Computed values

Sc4NiRu2In (R-3m) was studied in r2SCAN meta-GGA, where its CIELAB lightness L* equals 70, its CIELAB a* equals -1, its color parameter b* equals -1 and its C*$_{ab}$ equals 1. Within r2SCAN meta-GGA, Au$_2$PdBa$_8$ (#12) is found to have a g(E$_F$) of 0.98 per eV per atom. Within r²SCAN+rVV10, Y$_6$Ge$_2$Te$_3$S (#12) is found to have a calculated E$_{gap}$ with SO coupling of 0.00 eV. Mn3OF5 (P-1) was studied in r²SCAN+U, where its g(E$_F$) equals 0.15 per eV per atom. Within SG4, Pb substituting for La in La2CuO4 (Cmce) (1 in 8) is found to have a N(E) within ~0.4 eV of E$_F$ of 0.182 states/eV per atom. Rh2MnAl (Fm-3m) was studied in GGA-PBEsol, where its current-weighted carrier mean free path ℓ (300 K) equals 8.7 nm and its magnitude of the current spin polarization equals 0.0 %. Within r2SCAN meta-GGA, Cs4KCuO2Te (P4/mmm) (remark: doubtful) is found to have a direction-averaged hole mass m$_h$ (harmonic mean) of 2.296 m_e. MgRhGa (I4mm) was studied in r2SCAN meta-GGA, where its bulk modulus B$_0$ equals 101 GPa. CrBi$_2$CuO$_6$ (#12) was studied in GGA-PBEsol (remark: doubtful), where its volume equals 12 Å3/atom. Within r2SCAN meta-GGA, rocksalt TlBr (#225) is found to have a volume of 37 Å3/atom. When TlBr (Pm-3m) is measured, the volume is 31.52 Å³/atom (diffraction). V2CoRh6 (Fmmm) was studied in r2SCAN meta-GGA, where its spontaneous magnetization equals 0.12 T and its spin polarisation at the Fermi level equals -1 %. Y3IrZn2 (P4/mmm) was studied in DFT-LDA (remark: doubtful: it includes the strain energy of another functional's geometry), where its formation energy equals -0.5 eV/atom. Within r2SCAN meta-GGA, NbCuLi$_2$S$_4$ (#31) is found to have an EFG V$_{zz}$ (Li) of -0.035 ×10²¹ V/m², an EFG asymmetry (Li) of 0.93, an unsigned quadrupole coupling constant (QCC) of Li of 0.034 MHz, a highest Li NQR frequency of 0.019 MHz, an EFG V$_{zz}$ (Cu) of 1.81 ×10²¹ V/m² and an EFG asymmetry (Cu) of 0.09. Within r²SCAN+rVV10, USc$_3$Na$_3$Se$_8$ (#166) is found to have a spacing between the uppermost valence band and the next one of like spin of 0.00 eV. Within LAK, BaScO2F (P4/mmm) is found to have a calculated minimum direct band gap of 4.156 eV. tetragonal TlInTe2 (I4/mcm) was studied in HSE06 + spin-orbit coupling, where its Seebeck coefficient along a at zero doping and T = 600 K equals 11 μV K⁻¹, its Seebeck coefficient along a at zero doping and T = 900 K equals -23 μV K⁻¹, its Seebeck tensor component S$_{cc}$ at 600 K without doping equals -624 μV K⁻¹ and its Seebeck tensor component S$_{cc}$ at 900 K without doping equals -447 μV K⁻¹. Sn$_5$In$_6$ (#12) was studied in r2SCAN meta-GGA, where its volume equals 28 Å3/atom. Within r²SCAN+U, InMnMgO$_4$ (#91) is found to have a highest phonon frequency ω$_{max}$ of 699 1/cm, an arithmetic mean of the phonon frequencies of 364 1/cm, a θ$_D$ (from mean phonon frequency) of 699 K, a largest gap in the vibrational density of states (VDOS) of 0 1/cm, a zero-point energy of 67.7 meV atom⁻¹ and a specific heat at constant volume at 298 K of 0.515 J/(g K). GaLiI$_4$ (#14) was studied in r²SCAN+rVV10, where its number of 4s electrons per gallium atom in filled states equals 1.1, its gallium 4s band centre (filled states only, valence band top at zero) equals -6.76 eV, its number of 4p electrons per gallium atom in filled states equals 1.8, its number of 5p electrons per iodine atom in filled states equals 5.3 and its iodine 5p band centre (filled states only, valence band top at zero) equals -1.44 eV. The (110) surface of MgScRhPd (F-43m) (6.7 Å film) was studied in HSE06 hybrid DFT, where its N(E) within ~0.2 eV of E$_F$ equals 0.370 states/eV per atom. Within r2SCAN meta-GGA, TaTi$_3$N (#221) is found to have a formation energy of -0.8 eV/atom. Within GGA-PBEsol, Ir$_2$Ru$_4$Mn$_3$Hf$_3$ (#123) is found to have a volume of 15 Å3/atom. Within GGA-PBEsol, the AgNbZr$_2$ (110) surface (#123) (4.8 Å thick film) is found to have a WF of 4.0 eV. SnAgMg$_2$ (#11) was studied in r2SCAN meta-GGA, where its resistivity–mean free path product along the worst axis equals 30.4 ×10⁻¹⁶ Ω m². Al$_3$Ga$_9$Sc$_7$Y$_9$La$_3$SbO$_{48}$ (#146) was studied in r2SCAN meta-GGA, where its ρ$_{calc}$ equals 5.21 g/cm^3 and its energy of cohesion equals 6.41 eV/atom. TcAg$_2$TlCl$_8$ (#2) was studied in r²SCAN+rVV10, where its energy above hull (E$_{hull}$) equals 60 meV atom⁻¹, its energy of cohesion equals 3.05 eV/atom, its ρ$_{calc}$ equals 4.60 g/cm^3 and its spin-orbit-corrected formation energy per atom equals -0.883 eV/atom. PaBi$_2$Rb$_3$O$_9$ (#164) was studied in r2SCAN meta-GGA, where its calculated smallest valence-to-conduction band separation at the same k-point equals 0.23 eV and its calculated E$_{gap}$ with SO coupling equals 0.07 eV. PtSrBa (#156) was studied in r²SCAN+rVV10, where its free-carrier plasma energy without interband screening equals 2.43 eV, its lowest plasmon energy ħω_pl equals 6.26 eV, its localised surface plasmon Q factor (−ε$_1$/ε$_2$) for 633 nm light equals 0.47, its solar absorptance of an opaque sample equals 53 %, its VLT (10 nm film) equals 60 % and its hyperbolic spectral bandwidth Δ(ħω) equals 0.00 eV. antiperovskite AuK$_3$O was studied in r²SCAN + spin-orbit coupling (remark: The undoped crystal's own electrons and holes change the coefficient by 10 μV/K or more up to 10¹⁹ per cm³ at 600 K and up to 10²⁰ at 900 K, and the second set's often at heavier doping and lower temperature too. Those values, of which some even have their sign reversed, hang on the gap, and on giving electrons and holes the same relaxation time. r2SCAN usually makes a gap too narrow. HSE06 gives these bands a gap of 1.39 eV), where its intrinsic carrier density at 600 K equals 7.8e+17 per cm³ and its intrinsic carrier density at 900 K equals 1.1e+19 per cm³. Within HSE06 hybrid DFT, HoTeI (#59) (remark: 4f levels left out) is found to have a calculated smallest valence-to-conduction band separation at the same k-point of 2.01 eV, a calculated E$_{gap}$ with SO coupling of 1.73 eV and a calculated lowest direct bandgap including spin-orbit interaction of 1.76 eV. GaPtV (#63) (-4.5% axial strain along [010] at fixed cross-section) was studied in HSE06 hybrid DFT, where its calculated energy gap equals 0.0 eV. Ba8MnNb7O28 (Cm) was studied in r2SCAN meta-GGA, where its formation energy equals -3.0 eV/atom.